DFT (PBE) predicts that rocksalt zirconium carbide (ZrC) (space group Fm-3m, No. 225) has a mean linear thermal expansion coefficient at 300 K of 5.900 10⁻⁶/K, a mean Grüneisen parameter at 300 K of 1.624, a heat capacity at constant pressure at 300 K of 38.52 J/(mol K) and an entropy at 298.15 K of 34.28 J/(mol K). When it is measured, the linear thermal expansion coefficient is 6.7 10⁻⁶/K (face-centred cubic, 293 to 873 K), the heat capacity is 37.9 J/(mol K) (298 K) and the standard entropy is 7.96 cal/(mol K) (single crystal, 298.15 K).